When Ba3V2O8 (R-3m) is calculated with hybrid DFT (HSE06), the computed E_g^dir is 5.56 eV. In the lab, it shows a band gap of 3.8 eV (powder, diffuse reflectance).
When monoclinic ZrO2 (P21/c) (at 12 GPa) is calculated with DFT-LDA (remark: doubtful), the m_e* is 0.95 mₑ.
We ran PET-OMAD-S (machine-learned potential) on KLuS2 (R-3m) (remark: without LO-TO splitting) and found that its ω_max(Γ) is 245 cm-1. In the lab, it shows a highest zone-centre phonon of 287 cm⁻¹ (single crystal, 300 K, Raman).
When zinc-blende InP (at 4 GPa) is calculated with DFT (PBE), the mean atomic volume is 24.9 A^3/atom. Experimentally, InP (F-43m) at ambient pressure has a volume of 25.41 Å³/atom (diffraction).
When SrMgH4 (Cmc21) is calculated with r2SCAN+rVV10, the computed E_g^dir is 3.64 eV.
When a sheet of MgBr2 is calculated with TPSS, the direction-averaged hole mass m_h (harmonic mean) is 1.534 mₑ.
When CrB-type LaGa(010) is calculated with DFT (PBE), the surface energy σ is 0.52 J m⁻².
When ThNi2H2 (P6/mmm) is calculated with DFT (r2SCAN), the ρ is 10.33 g/cm^3, the decomposition energy (negative if stable) is 78 meV atom⁻¹, the crystal binding energy relative to isolated atoms is 4.37 eV atom⁻¹ and the DOS at E_F is 0.46 per eV per atom.
When SrGa2SiS6 (P1) is calculated with r2SCAN+rVV10, the ρ is 3.36 g/cm^3, the decomposition energy (negative if stable) is 28 meV atom⁻¹ and the crystal binding energy relative to isolated atoms is 4.30 eV atom⁻¹.
We ran r2SCAN+rVV10 on LuTe3 (P21/m) and found that its ρ is 7.35 g/cm^3, its crystal binding energy relative to isolated atoms is 3.89 eV atom⁻¹ and its DOS at E_F is 0.333 per eV per atom.
When a sheet of BiInSe3 (R3m) (1 layer) is calculated with PET-MAD-S 1.6+D3(BJ) (machine-learned potential), the cleavage energy is 0.38 J m⁻².
We ran DFT (r2SCAN) on KTi4CO4 (R-3m) and found that its ρ is 4.75 g/cm^3, its crystal binding energy relative to isolated atoms is 6.18 eV atom⁻¹ and its DOS at E_F is 0.412 per eV per atom.
When Li4(O2)F3 (R-3m) (compare: mixture) is calculated with BEEF-vdW, the DFT formation energy E_form (BEEF-vdW) is -2.362 eV atom⁻¹, the BEEF-vdW ensemble spread in E_form is 0.220 eV atom⁻¹, the uncertainty in the energy above the competing-phase mixture is 11 meV atom⁻¹ and the share of ensemble functionals that energetically favor it over the mixture of competing phases is 2 %.
When Ba4BiSb (I4mm) (1 + 1 superlattice) is calculated with WC, the N(E) within ~0.4 eV of E_F is 0.684 states/eV per atom, the VRH shear modulus G is 16.23 GPa, the Hill Young's modulus E_H is 40.95 GPa, the Γ-point frequency of the computational cell's topmost phonon branch is 104.4 cm-1, the VRH Poisson's ratio is 0.261 and the longitudinal sound speed in the polycrystalline material is 2.932 km/s.
When CsGe3NbO9 (R32) is calculated with DFT (r2SCAN) (remark: without LO-TO splitting), the ω_max(Γ) is 958 cm-1.
We ran DFT (r2SCAN) on FeAu(CN)3 (P-1) and found that its total magnetic moment per atom is 0.00 μB per atom.
When V2SiO4 (Fd-3m) (element: V) is calculated with PBEsol+U+V (U and V by linear response), the highest PBEsol+U+V on-site magnetic moment is 2.21 μB.
When Pt3Cu (Pm-3m) (on the lattice of Au3Cu) is calculated with DFT (r2SCAN), the electron-phonon coupling parameter is 0.572 and the electron mean free path at room temperature is 6.450 nm.
When Cs4I3Br (Im-3m) is calculated with DFT (PBEsol), the mean clamped-ion dielectric constant is 3.406, the n_∞ (orientational average) is 1.845 and the extraordinary minus ordinary refractive index is 0.000.
We ran r2SCAN+U on Fe2V4O13 (C2/m) and found that its ρ is 2.14 g/cm^3. Experiment gives Fe2V4O13 (phase not stated) a density of 3.12 g/cm³ (crystalline phase).
When Pd2AuIn (I4/mmm) is calculated with DFT (PBEsol), the intrinsic resistivity at 300 K is 5.2 micro-ohm cm.
When MgCd2P2 (P-3m1) is calculated with DD-r2SCANH with spin-orbit coupling, the computed bandgap is 1.08 eV.
When KCaBi (P4/nmm) is calculated with r2SCAN+rVV10, the total magnetic moment per atom is 0.00 μB per atom.
When silicon containing 10^20.31 boron atoms per cm³, grown in a 10^0 bar hydrogen atmosphere at 500 °C and then heat-treated at 500 °C is calculated with VASP (PBEsol with hybrid band edges), the log10 of the hole concentration in cm⁻³ is 20.29, the log10 of the compensating charge density in e/cm³ is 12.24 and the solute supersaturation Δμ is 0.776 eV.
We ran PET-OMat-S (machine-learned potential) on ordered Cd0.5Hg0.5BeS2 (P3m1) (-0.75% uniaxial strain along [0001]) and found that its strain energy per atom is 0.475 meV atom⁻¹ and its σ (uniaxial, tension positive) is -0.977 GPa.
When cryolite-type K3YF6 (P21/c) is calculated with r2SCAN+rVV10, the ρ is 2.94 g/cm^3, the decomposition energy (negative if stable) is 34 meV atom⁻¹ and the crystal binding energy relative to isolated atoms is 4.85 eV atom⁻¹.
When Cu2HgBr4 (I-42m) is calculated with r2SCAN+rVV10, the ρ is 5.83 g/cm^3, the decomposition energy (negative if stable) is 39 meV atom⁻¹ and the crystal binding energy relative to isolated atoms is 2.54 eV atom⁻¹.
When BeAl2C2 (I-42d) is calculated with DFT (r2SCAN), the total magnetic moment per atom is 0.00 μB per atom.
When Tl2NiMnO6 (P21/c) is calculated with r2SCAN+U, the ρ is 9.34 g/cm^3 and the decomposition energy (negative if stable) is 25 meV atom⁻¹.
We ran r2SCAN+rVV10, for the best-conducting or the mean polarisation on La3ZrBi2Sb3 (P63/mcm) (wavelength: 633, thickness: 10) (remark: above a zero of ε1 at 1.39 eV that is too damped to count) and found that its E_pl of the lowest plasmon mode (best-conducting or average polarization) is 14.71 eV.
We ran DFT (PBEsol) on TaRuN (P4/nmm) and found that its mean atomic volume is 11.8 A^3/atom.
We ran DFT (r2SCAN) on Li2Ir (P6/mmm) and found that its ρ is 8.66 g/cm^3, its decomposition energy (negative if stable) is 45 meV atom⁻¹, its crystal binding energy relative to isolated atoms is 3.64 eV atom⁻¹ and its DOS at E_F is 0.19 per eV per atom.